DFT results

When BiLa₄Sb₃ (space group Pm3̄m, cubic) is calculated with PBEsol, the enthalpy of formation is -1.21 eV per atom. We ran r²SCAN on InIr₃LaNp (space group P3̄m1, trigonal) and found that its calculated density is 14.88 g/cm^3, its cohesive energy per atom is 5.97 eV per atom and its N(E_F) is 0.534 per eV per atom. When Al₂Co₃CuMn₂ (space group Pn3̄m, cubic) is calculated with r²SCAN, the calculated density is 7.03 g/cm^3, the cohesive energy per atom is 4.30 eV per atom and the N(E_F) is 0.27 per eV per atom. We ran r²SCAN on BaGeNa₃Ni (space group P4/nmm, tetragonal) and found that its optical transmission window width above the lowest-energy plasmon is 0.00 eV, its hyperbolic window width ΔE is 0.00 eV, its chroma in the L*a*b* color space is 11, its CIE 1976 lightness (L*) is 82, its color coordinate a* is 2 and its b* value is 11. When SrSeO4 (space group I41/a) is calculated with PBE, the calculated density is 4.40 g/cm^3, the energy relative to competing phases is 19 meV/atom and the cohesive energy per atom is 4.45 eV per atom. As measured, SrSeO4 (monoclinic, P21/c) has a density of 4.23 g/cm³. We ran PBEsol on C₂SiTa (space group P3m1, trigonal) and found that its density of electronic states g(E) within roughly 0.2 eV on either side of the Fermi level is 0.482 states/eV per atom, its avg. Fermi velocity v_F is 3.354 10⁵ m/s, its Hill shear modulus is 101.0 GPa, its modulus of elasticity (Hill average) is 260.9 GPa, its elastic stiffness c11 is 379.2 GPa and its elastic stiffness c12 is 125.5 GPa. We ran r²SCAN on TaO2F (space group Pmma) and found that its enthalpy of formation is -3.26 eV per atom. When HgSe₂Zn (space group P3m1, trigonal) is calculated with PET-OMAD-S (machine-learned potential), the Hill shear modulus is 19.10 GPa, the modulus of elasticity (Hill average) is 51.34 GPa, the elastic stiffness c11 is 77.57 GPa, the elastic stiffness c12 is 43.52 GPa, the elastic stiffness c13 is 38.40 GPa and the elastic stiffness c33 is 101.1 GPa. When HfS₂SeSr (space group Pnma, orthorhombic) is calculated with an optimally tuned hybrid (PBE-based), the optimally tuned short-range exact-exchange fraction is 35.0 % and the Wannier function spread (tuning orbital) is 2.65 Å². We ran PBEsol on C₅MoTa₃W (space group Imm2, orthorhombic) and found that its mean atomic volume is 10.7 A^3/atom. When CsHfNaO₃ (space group I4mm, tetragonal) is calculated with r²SCAN (remark: without LO-TO splitting), the highest-frequency Γ mode without LO–TO splitting is 709 cm-1. When Sr(IO3)2 (space group Fdd2) is calculated with G0W0 from r²SCAN (with r²SCAN's spin-orbit coupling added), the calculated smallest direct gap from G0W0 with spin-orbit coupling is 6.42 eV and the smallest vertical gap minus band gap by single-shot GW including spin-orbit effects is 0.09 eV. When Y3Al5C6 (space group P3m1) is calculated with r²SCAN+D3, the calculated density is 4.28 g/cm^3 and the energy relative to competing phases is 23 meV/atom. When AlHfN₃Zr (space group I4mm, tetragonal) is calculated with PBEsol, the lowest Γ-point phonon frequency excluding acoustic modes (imaginary reported as negative) is 96.27 cm-1, the 300 K lattice-scattering resistivity in the basal plane is 12.35 μΩ cm, the phonon-induced electrical resistivity in the c direction at room temperature is 144.9 μΩ cm, the electron-phonon mass enhancement parameter λ is 0.531 and the electronic mean free path ℓ at room temperature is 7.655 nm. We ran r²SCAN+rVV10 on Cs₂Po (space group P4/nmm, tetragonal) and found that its magnetization M is 0.00 Bohr magnetons per atom. We ran PBE on Ba₃C₃CoN₃ (space group P6₃/m, hexagonal) and found that its mean atomic volume is 20.8 A^3/atom. We ran r²SCAN on BaZrF6 (space group Cmme) and found that its mean atomic volume is 15.0 A^3/atom. In the lab, it shows a volume of 15.02 Å³/atom (293 K, diffraction). When Co₃Eu₂P₄Ru (space group C222, orthorhombic) is calculated with r²SCAN, the magnetization M is 1.51 Bohr magnetons per atom. When GaI₅Sn₂ (space group I4/mcm, tetragonal) is calculated with r²SCAN+rVV10, averaged at 300 K, the average hole effective mass is 1.37 m_e. When a two-dimensional (2D) nanosheet of CdCl₂ (bilayer, 0° twist, Cl atop Cd) is calculated with PBE+D3(BJ), the bilayer E_bind per unit area is 0.181 J/m². We ran r²SCAN on BBaH₅ (space group P6₃mc, hexagonal) and found that its magnetization M is 0.00 Bohr magnetons per atom. We ran r²SCAN on FeHO₂ (space group Pca2₁, orthorhombic) and found that its calculated density is 4.67 g/cm^3, its energy relative to competing phases is 110 meV/atom and its cohesive energy per atom is 4.51 eV per atom. In experiments on FeHO2 (phase not stated), the density is 4.26 g/cm³. When CrF₆Li₃ (space group R3, rhombohedral) is calculated with r²SCAN+U, the enthalpy of formation is -3.15 eV per atom. When the GeO₄Sn(100) surface (space group P4̄2₁m, tetragonal) (9.3 Å thick film) is calculated with PBE0@PBE, the calculated E_g is 3.73 eV. When CuNaS₃Ti (space group Cmcm, orthorhombic) is calculated with r²SCAN, the mean atomic volume is 18.1 A^3/atom. We ran PET-OMAD-S (machine-learned potential) on O₆Pb₂SnZr (space group Pmm2, orthorhombic) ((010) biaxial strain, ε = +2.4%) and found that its energy difference ΔE with respect to the unstrained lattice is 11.32 meV/atom and its average of the two in-plane principal stresses (tension taken as positive) is 5.024 GPa. When C₂FeN₂ (space group P4₂/mnm, tetragonal) is calculated with r²SCAN+rVV10, the mean atomic volume is 11.6 A^3/atom. We ran r²SCAN on Ga₆ScY₂ (space group P6/mmm, hexagonal) and found that its mean atomic volume is 20.1 A^3/atom. We ran r²SCAN on perovskite-type BLuRh₃ and found that its mean atomic volume is 14.3 A^3/atom. In the lab, BLuRh3 (Pm-3m) shows a volume of 13.99 Å³/atom (diffraction). We ran r²SCAN+U on CoAsO4 (space group P2/c) (no spin) and found that its calculated density is 6.23 g/cm^3. When AgMgY (space group P6̄2m, hexagonal) is calculated with r²SCAN, from the optical spectrum, the intraband plasma frequency is 3.85 eV. We ran r²SCAN+rVV10 on AsGdO₄ (space group Cmcm, orthorhombic) and found that its calculated E_g is 4.75 eV.